First-principles data

According to r²SCAN with hybrid band edges, GaN covered by Nb2Zr2O9 (remark: a learned potential made the glass) has a valence band discontinuity ΔEv (positive if higher in the semiconductor) of 1.253 eV.
According to WC, MgGeSb2 (space group P3m1) has a calculated band gap of 0.00 eV.
At the r²SCAN+U level, trigonal MnScIrO6 (space group P-31c) shows a ρ of 6.87 g/cm^3.
At the r²SCAN with HSE06 band edges level, the interface between Hf and 4H-SiC(0001) (remark: this method failed its lab check) shows an n-type SBH of 1.06 eV and a p-type SBH of 2.08 eV. In the lab, Hf on SiC (6H) shows a Schottky barrier for electrons of 0.97 eV (n-type, I-V).
At the HSE06 hybrid DFT level, tetragonal BeGaAlSe4 (space group I-4) shows a lowest zone-center optical phonon frequency (negative if imaginary) of 96.16 cm⁻¹.
According to rVV10, Zr4SSe6Te (space group P3m1) has a mean atomic volume of 26.3 Å^3/atom.
At the r²SCAN+U level, orthorhombic Ba3Cu2O4Cl2 (space group Pmma) shows a mean atomic volume of 19.0 Å^3/atom. When Ba3Cu2O4Cl2 (Pmma) is measured, the volume is 18.88 Å³/atom (diffraction).
According to r²SCAN+U, monoclinic RbCr3O5 (space group C2/m) has an electron effective mass me* at 3° from a of 3.7 m_0, an electron effective mass along the b axis of 4.2 m_0 and an electron effective mass at 3° from c* of 47 m_0.